Calculated properties

Formula  Symmetry  experiment  Functional  Result
V2RhAu  P4/mmm, #123  -  r2SCAN meta-GGA  position of the reflectivity dip 630 nm; reflectance at the dip 56 %
Heusler ScPd2Sn  Fm-3m, #225  electron–phonon coupling constant 0.52 (polycrystal, by McMillan's formula, inverted McMillan formula from Tc and the Debye temperature)  PBEsol+SOC  Drude plasma energy 4.3 eV; rms electron speed at E_F 0.53 ×10⁶ m/s; density of states at the Fermi level for both spins 0.44 per eV per atom; Eliashberg coupling constant λ 0.75; transport EPC parameter 0.95; phonon energy at which the cumulative transport electron-phonon coupling reaches half its total 6.6 meV